DFT results

Calculations on Sc4FeAg3 (P4/mmm) with r²SCAN + SOC yield a spin-only magnetisation of 0.09 T.
Calculations on Fe2B (Fddd) with r²SCAN + SOC yield a spin-only magnetisation of 1.99 T. Experiment gives Fe2B (I4/mcm) a saturation magnetisation of 1.51 T (293 K).
Calculations on ordered Ni3In0.5Al0.5 (P4/mmm) with r²SCAN + SOC yield a spin-only magnetisation of 0.22 T.
With r²SCAN + SOC, we obtain for Eu2H3I (P-3m1) a spin-only magnetisation of 1.47 T.
Calculations on K3V2Cl9 (P6_3/mmc) with r²SCAN + SOC yield a spin-only magnetisation of 0.13 T.
With r²SCAN + SOC, we obtain for SrCoNi (Imma) a spin-only magnetisation of 0.38 T.
With r²SCAN + SOC, we obtain for TiCoNiPt (Pmmm) a spin-only magnetisation of 0.20 T.
Calculations on Ca2Ni16In (R3m) with r²SCAN + SOC yield a spin-only magnetisation of 0.39 T.
With r²SCAN + SOC, we obtain for VNiRh2 (R-3m) a spin-only magnetisation of 0.11 T.
With r²SCAN + SOC, we obtain for NiPd6Ag2 (Fmmm) a spin-only magnetisation of 0.17 T.
With r²SCAN + SOC, we obtain for MnV2Te4 (Fd-3m) a spin-only magnetisation of 0.56 T.
With r²SCAN + SOC, we obtain for Pd15PtCu4 (P4/mmm) a spin-only magnetisation of 0.10 T.
With r²SCAN + SOC, we obtain for Ba3V2O3S4 (P6_3) a spin-only magnetisation of 0.09 T.
Calculations on MnFe2Rh (I-4m2) with r²SCAN + SOC yield a spin-only magnetisation of 0.52 T.
Calculations on TiNi2Ir (P4/mmm) with r²SCAN + SOC yield a spin-only magnetisation of 0.15 T.
Calculations on francisite-type BiCu3O2(SeO3)2I with r²SCAN + SOC yield a spin-only magnetisation of 0.15 T.
With r²SCAN + SOC, we obtain for Co2NiPdAl4 (R-3m) a spin-only magnetisation of 0.30 T.
Calculations on HfVPt6 (P4/mmm) with r²SCAN + SOC yield a spin-only magnetisation of 0.15 T.
Calculations on V2Mn3Ga (Cmmm) with r²SCAN + SOC yield a spin-only magnetisation of 0.59 T.
Calculations on ScNi9Al2 (P4/mmm) with r²SCAN + SOC yield a spin-only magnetisation of 0.20 T.
Calculations on antiperovskite Fe3RhN with r²SCAN + SOC yield a spin-only magnetisation of 1.98 T. When it is measured, the net moment is 1.66 μB/atom (from the saturation magnetisation).
With r²SCAN + SOC, we obtain for YFe2Ge2 (I4/mmm) a spin-only magnetisation of 0.74 T.
With r²SCAN + SOC, we obtain for MgCr2O2(PO4)2 (P-1) a spin-only magnetisation of 0.29 T.
Calculations on W3MnB3 (Cmcm) with r²SCAN + SOC yield a spin-only magnetisation of 0.29 T.